DFT results

Sc₃Fe₇Ga₂ (space group R3̄m) was studied in r²SCAN, where its net magnetization equals 1.1 Bohr magnetons per atom.
KLi₄AlO₄ (space group P2₁/c) was studied in r²SCAN, where its energy offset between the first and second valence bands equals 0.00 eV.
Within mTASK, AsOFCl2 (space group P21/c) is found to have a calculated direct gap Eg,dir of 4.751 eV.
Within r2SCAN+rVV10, the NdZn(110) [Pm3̄m]/BaSiF₆(112̄0) [R3̄m] interface is found to have a closest atomic contact across the interface of 2.56 angstrom and an interface dipole Δ of 0.72 eV.
Within r²SCAN, Ta₃Si₂ (221) (space group P4/mbm) is found to have an E_vac − EF of 4.3 eV.
Within r²SCAN, V2AlC MAX phase (space group P63/mmc) is found to have a heat of formation of -0.6 eV atom⁻¹. Experimentally, it has a formation enthalpy of -188.3 kJ/mol (298 K, from measured equilibrium temperature).
Within r2SCAN+rVV10 shifted to the HSE06 gap, C4H6N2OS (space group P212121) is found to have a refractive index na at 589 nm of 1.74, an index of refraction along b at a wavelength of 589 nm of 1.79 and a RI at 589 nm (along c) of 1.77.
Within PBEsol+U, a (110) slab of zinc peroxide (ZnO₂) (space group Pa3̄) (8.6 Å film) (remark: doubtful: it includes the strain energy of another functional's geometry) is found to have a surface formation energy of 1.5 J/m2.
VMoNi₈ (space group P4/m) (+1.6% uniaxial strain along [100], other dimensions held) was studied in r2SCAN+SOC, where its DOS within ~0.2 eV of EF equals 1.118 states/eV per atom.
Within r²SCAN, HfCo₄Au (space group F4̄3m) is found to have a heat of formation of -0.2 eV atom⁻¹.
Within r2SCAN+rVV10, Ba₂AuSe (space group Cmcm) is found to have a bare Drude plasma energy of 2.65 eV, a minimum principal-axis bare plasma energy ħω_p,min of 0.94 eV, an energy of the lowest plasmon mode of 8.77 eV, a solar-weighted absorptance of an optically thick sample of 68 %, a visible light transmittance of a 10 nm film of 72 % and a width of the photon-energy range with hyperbolic dispersion of 0.46 eV.
Within r²SCAN, MnCo₂Ni₈ (space group C2/m) is found to have an average Mn Bader charge of 0.68 e, an average Co Bader charge of 0.18 e and an average Ni Bader charge of -0.13 e.
Within r2SCAN+rVV10, MgMn₃Te₄ (space group P4̄m2) (at 300 K) is found to have a median phonon mean free path for heat conduction of 210 nm, a median group speed of heat-conducting phonon modes of 1.7 km s⁻¹ and a median τ of heat-carrying phonons of 110 ps.
FePd₂Cu (space group P4/mmm) (+0.75% uniaxial strain along [001]) was studied in r²SCAN, where its lowest zone-center optical phonon frequency (negative if imaginary) equals 102.5 cm^-1.
Within r²SCAN, La(CN2)F (space group P21/m) is found to have a lanthanum phonon band centre of 130 cm^-1, a carbon phonon band centre of 866 cm^-1, a nitrogen phonon band centre of 558 cm^-1 and a fluorine phonon band centre of 278 cm^-1.
AgInSiSe₄ (space group I4̄) was studied in r2SCAN+rVV10, where its G-modulus equals 13.4 GPa, its tensile modulus equals 35.6 GPa, its transverse contraction ratio equals 0.33, its theoretical density equals 5.01 g cm⁻³, its bulk modulus equals 33.8 GPa and its universal anisotropy factor AU equals 1.4.
Within r²SCAN, Y5Ir4Ge10 (space group P4/mbm) is found to have a G-modulus of 59.8 GPa, a tensile modulus of 155 GPa, a transverse contraction ratio of 0.30, a theoretical density of 8.86 g cm⁻³, a bulk modulus of 126 GPa and a universal anisotropy factor AU of 0.29.
Within r²SCAN, a (100) slab of terbium oxyhydroxide (TbO(OH)) (space group P2₁/m) (top layer H, then 2 O, from the bulk band edges) (remark: 4f levels left out) is found to have a CBM depth below vacuum of 0.7 eV.
Within r²SCAN, BaCdGa3 (space group I-4m2) is found to have a heat of formation of -0.5 eV atom⁻¹.
Within r²SCAN, Ca₂AuO₂Cl (space group R3̄m) is found to have a magnitude of e²qQ/h at the O site of 6.16 MHz, a position of the highest-frequency peak in the oxygen NQR spectrum of 1.85 MHz, a Vzz(Cl) of 1.60 ×10²¹ V/m², an electric field gradient asymmetry η at the chlorine nucleus of 0.00, a magnitude of e²qQ/h at the Cl site of 3.16 MHz and a position of the highest-frequency peak in the chlorine NQR spectrum of 1.58 MHz.
Al substituting for B in SrInB2O6 (space group R-3) (1 in 8) was studied in r²SCAN, where its lattice parameter along the a axis equals 4.973 angstrom, its c-axis lattice parameter equals 17.35 angstrom, its average distance from the dopant site to its 3 nearest neighbors equals 1.820 angstrom and its per-atom volume change ΔV/V0 equals -0.891 %.
Within r²SCAN, LiBeAs (space group P4/nmm) is found to have a Vzz(Li) of -0.012 ×10²¹ V/m², an electric field gradient asymmetry η at the lithium nucleus of 0.00, a magnitude of e²qQ/h at the Li site of 0.012 MHz, a position of the highest-frequency peak in the lithium NQR spectrum of 0.006 MHz, a Vzz(Be) of -0.06 ×10²¹ V/m² and an electric field gradient asymmetry η at the beryllium nucleus of 0.00.
Within r²SCAN, FrBe₂(BO₃)F₂ (space group R32) is found to have a Vzz(Fr) of -0.91 ×10²¹ V/m², an electric field gradient asymmetry η at the francium nucleus of 0.00, a Vzz(Be) of -0.117 ×10²¹ V/m², an electric field gradient asymmetry η at the beryllium nucleus of 0.00, a magnitude of e²qQ/h at the Be site of 0.150 MHz and a position of the highest-frequency peak in the beryllium NQR spectrum of 0.075 MHz.
Within r2SCAN with HSE06 band edges, F on O's site in Bi2CuSbO6 (space group P21/c) (site 4e at 0.33 0.72 0.44, in the growth that favours it most) (remark: further charges may be stable) is found to have a midgap formation energy of 0.67 eV.
Within r2SCAN+rVV10, La6SiAs2S3 (space group C2/m) is found to have a Vzz(Si) of 0.25 ×10²¹ V/m², an electric field gradient asymmetry η at the silicon nucleus of 0.06, a Vzz(As) of 1.51 ×10²¹ V/m², an electric field gradient asymmetry η at the arsenic nucleus of 0.36, a magnitude of e²qQ/h at the As site of 11.4 MHz and a position of the highest-frequency peak in the arsenic NQR spectrum of 5.81 MHz.
a CaSi/Si(110) stack, with B segregation was studied in r2SCAN with HSE06 band edges (remark: this method failed its lab check), where its Schottky barrier height for electrons equals 0.58 eV and its Schottky barrier height for holes equals 0.54 eV.
Within r²SCAN, Nb₂PtGa (space group P2₁/m) is found to have a density of states at the Fermi level with spin-orbit coupling of 0.61 per eV per atom.
Within r2SCAN+SOC, TiFeNiGa (space group F-43m) is found to have an orbital contribution to the Ni magnetic moment with spins oriented along the c axis of 0.018 Bohr magnetons and a Ni orbital magnetic moment (spin quantization axis along a) of 0.011 Bohr magnetons.
FeCo3 (space group P-6m2) was studied in revTPSS, where its largest atom-resolved magnetic moment equals 2.44 Bohr magnetons, its saturation magnetic polarisation Js equals 2.01 T, its magnitude of the spin polarization at the Fermi level equals 65 % and its energy of the lowest non-ferromagnetic order relative to the ferromagnetic state equals 44 meV per magnetic atom.
Within r2SCAN shifted to the HSE06 gap, CsBa2Ta3O10 (space group P4/mmm) is found to have an absorption threshold for vertical transitions at α = 1 μm⁻¹ of 4.57 eV, a calculated absorption threshold measured from the band-gap energy of 1.16 eV, an absorption threshold for vertical transitions at α = 10 μm⁻¹ of 5.08 eV, a direct absorption coefficient at 589 nm of 0.00 per μm and a maximum theoretical PV efficiency for a 0.5-micrometer-thick absorber (direct absorption only) of 0.0 %.
Fm-3m Au(110) on Cmcm Al2TiO5(011), fit 2 was studied in r2SCAN+rVV10 with HSE06 band edges (remark: this method failed a lab check: a barrier's change between two metals on one substrate), where its Schottky barrier height for electrons equals 1.33 eV and its Schottky barrier height for holes equals 3.39 eV.
C₁₂H₁₆Cl₄CuN₂ (space group C2/c) was studied in r2SCAN+rVV10, where its magnitude of e²qQ/h at the Cu site equals 79.8 MHz and its position of the highest-frequency peak in the copper NQR spectrum equals 40.1 MHz.